{"compound": "FrTl4Br5", "space_group": "#71", "method": "r2SCAN+rVV10", "mean Bader basin volume (Fr) [Å³]": 43.0, "mean Bader basin volume (Tl) [Å³]": 34.0, "mean Bader basin volume (Br) [Å³]": 41.0}
{"compound": "CuPtO2", "space_group": "#53", "method": "DFT-r2SCAN", "energy above hull [meV/atom]": 0.0, "cohesive energy [eV/atom]": 4.49, "density [g/cm³]": 10.24, "formation energy with spin-orbit coupling [eV/atom]": -0.665}
{"compound": "K4Tc2OCl10", "space_group": "#139", "method": "r2SCAN+rVV10 shifted to the HSE06 gap", "onset of direct absorption at 1 per μm [eV]": 3.45, "calculated onset above band gap [eV]": 0.48, "onset of direct absorption at 10 per μm [eV]": 3.50, "direct absorption at 589 nm [per μm]": 0.00, "efficiency of an ideal solar cell 0.5 μm thick by direct absorption [%]": 1.5}
{"compound": "C16H20FeN14S2", "space_group": "P-1", "method": "r2SCAN+rVV10", "shear modulus [GPa]": 8.3, "Young's modulus [GPa]": 21.6, "Poisson ratio": 0.31, "density [g/cm³]": 1.70, "hydrostatic bulk modulus [GPa]": 17.5, "universal anisotropy index": 3.1}
{"compound": "GaN", "space_group": "#136", "method": "DFT-r2SCAN", "electrons per atom (filled shells, Ga 4s)": 0.7, "band centre from the valence band top (filled shells, Ga 4s) [eV]": -7.22, "electrons per atom (filled shells, Ga 4p)": 1.0, "band centre from the valence band top (filled shells, Ga 4p) [eV]": -3.38, "electrons per atom (filled shells, N 2p)": 4.3, "band centre from the valence band top (filled shells, N 2p) [eV]": -2.74}
{"compound": "Ca5VO6", "space_group": "#12", "system": "+2% uniaxial strain along [010], other dimensions held", "method": "PBEsol+DMFT", "remark": "not the ground state", "largest lasting moment of a d shell in the paramagnet [μB]": 2.940, "largest instantaneous moment of a d shell [μB]": 3.006}
{"compound": "La2TiRh3Ge4", "space_group": "#115", "method": "DFT-r2SCAN", "density [g/cm³]": 8.01}
{"compound": "Ni(BrO4)2·6H2O", "space_group": "P-3", "method": "DFT-HSE06", "calculated band gap [eV]": 5.15}
{"compound": "ScAlN2", "space_group": "#156", "method": "DFT-r2SCAN", "lowest optical phonon at the zone centre (negative if imaginary) [cm⁻¹]": 113.6, "mean lattice thermal conductivity at 300 K [W/(m K)]": 60.86, "lattice thermal conductivity across the c axis at 300 K [W/(m K)]": 73.08, "lattice thermal conductivity along the c axis at 300 K [W/(m K)]": 36.42, "mean lattice thermal conductivity at 300 K with a single isotope of each element [W/(m K)]": 60.89}
{"compound": "CdAlAsSe", "space_group": "#156", "method": "DFT-r2SCAN", "calculated band gap [eV]": 1.64}
{"compound": "CaYBiSe4", "space_group": "#10", "method": "r2SCAN + spin-orbit coupling", "undoped Seebeck coefficient (600 K) [μV/K]": -228, "undoped Seebeck coefficient (900 K) [μV/K]": -207}
{"compound": "Ti6GaGe", "space_group": "#187", "method": "DFT-r2SCAN", "elastic constant (C11) [GPa]": 166, "elastic constant (C12) [GPa]": 146, "elastic constant (C13) [GPa]": 76.0, "elastic constant (C33) [GPa]": 253, "elastic constant (C44) [GPa]": 64.9}
{"compound": "NbBr4", "space_group": "#12", "method": "DFT-HSE06", "calculated least direct gap [eV]": 1.80, "calculated band gap with spin-orbit coupling [eV]": 1.75}
{"compound": "Ti3MnIr2", "space_group": "#123", "method": "DFT-r2SCAN", "mean Bader charge (Ti) [e]": 1.42, "mean Bader charge (Mn) [e]": -1.02, "mean Bader charge (Ir) [e]": -1.62}
{"compound": "V2IrCu", "space_group": "#123", "method": "SG4", "density of states within about 0.2 eV of the Fermi level [states/eV per atom]": 1.257, "mean Fermi velocity [10⁵ m/s]": 3.216}
{"compound": "GaSb", "space_group": "F-43m", "system": "S migration by the interstitial mechanism, zinc-blende, charge 0", "method": "DFT-HSE06", "remark": "The final single points moved r2SCAN's barrier by -0.23 eV, so it depends on the k-points, or on which electronic state a run finds", "migration barrier (in all three dimensions) [eV]": 0.87}
{"compound": "Ta2PdSe4S2", "space_group": "C2/m", "method": "r2SCAN+rVV10", "calculated layer band gap [eV]": 0.00}
{"compound": "Tl4CrPu3S8", "space_group": "R-3m", "method": "r2SCAN+rVV10", "calculated band gap [eV]": 0.12}
{"compound": "Ho5S7", "space_group": "C2/m", "method": "DFT-r2SCAN", "states at the Fermi level per eV per atom of its element (Ho 5d)": 0.22, "states at the Fermi level per eV per atom of its element (S 3p)": 0.020}
{"compound": "Ba3Pd4Bi2", "space_group": "C2/m", "method": "r2SCAN+rVV10", "volume [Å³ per atom]": 27.7}
{"compound": "GaAsS4", "space_group": "#82", "method": "DFT-r2SCAN", "volume [Å³ per atom]": 24.2}
{"compound": "Rb2PdF6", "space_group": "#225", "system": "F self-interstitial (F_{i})", "method": "DFT-HSE06", "transition level above valence band (0/-1) [eV]": 3.42, "transition level below conduction band (0/-1) [eV]": 1.19}
{"compound": "Pt2SnSi", "space_group": "#59", "method": "DFT-r2SCAN", "colour CIELAB (L*)": 80, "colour CIELAB (a*)": -1, "colour CIELAB (b*)": -1, "colour CIELAB (C*)": 1}
{"compound": "SrGa2Al", "space_group": "#62", "method": "DFT-r2SCAN", "remark": "metallic, and in good metals electrons carry most of the heat", "bulk over shear modulus": 1.32, "longitudinal sound speed [km/s]": 4.94, "transverse sound speed [km/s]": 3.03, "mean sound speed [km/s]": 3.35, "Debye temperature [K]": 351, "minimum lattice thermal conductivity [W/(m K)]": 0.76}
{"compound": "Sc2S3", "space_group": "#12", "system": "Zr replacing Sc (Zr_{Sc}), site 4g at 0 0.33 0, in the growth that favours it most", "method": "r2SCAN with HSE06 band edges", "formation energy with Fermi level at valence band top (charge +1) [eV]": -1.61, "formation energy with Fermi level at valence band top (charge 0) [eV]": 0.29}
{"compound": "UIr2Ge2", "space_group": "#129", "method": "DFT-r2SCAN", "largest spin moment within a sphere [μB]": 2.34}
{"compound": "Sc4Ni2CuZn", "space_group": "#166", "method": "DFT-r2SCAN", "colour CIELAB (L*)": 66, "colour CIELAB (a*)": -3, "colour CIELAB (b*)": -6, "colour CIELAB (C*)": 7}
{"compound": "Ga2NSb", "space_group": "#156", "method": "HISS", "volume [Å³ per atom]": 18.6}
{"compound": "a-O45.45Hf18.18Si18.18N18.18", "system": "Al replacing Si (Al_{Si}), mean over sites, Fermi level at the valence band's top, against fcc Al and Si", "method": "DFT-r2SCAN", "remark": "the same calculation in HSE06 failed its lab check in oxides; a learned potential made the glass", "formation energy (charge 0) [eV]": 1.25, "formation energy (charge -1) [eV]": 1.70}
{"compound": "Ag6GeSO8", "space_group": "I41/amd", "system": "-0.5% biaxial strain in the (001) plane", "experimental value": "unstrained Ag6GeSO8 (I41/amd): volume 14.42 Å³/atom (diffraction)", "method": "DFT-r2SCAN", "volume [Å³ per atom]": 13.9}
{"compound": "ReSbOF9", "space_group": "P21/c", "method": "r2SCAN+rVV10", "energy above hull [meV/atom]": 6, "cohesive energy [eV/atom]": 4.17, "density [g/cm³]": 5.17, "formation energy with spin-orbit coupling [eV/atom]": -2.354}
{"compound": "CdZn4S5", "space_group": "#156", "system": "S on the Cd site (S_{Cd}), site 1a at 0 0 0", "method": "r2SCAN with HSE06 band edges", "remark": "further charges may be stable", "zero phonon line (electron capture at charge +1) [eV]": 1.85, "relaxation energy (electron capture at charge +1) [eV]": 0.62, "mean phonon energy (electron capture at charge +1) [meV]": 30, "lower bound on the Huang Rhys factor (electron capture at charge +1)": 20.4, "classical barrier to nonradiative capture (electron capture at charge +1) [eV]": 0.61, "emission peak if radiative (electron capture at charge +1) [eV]": 1.23}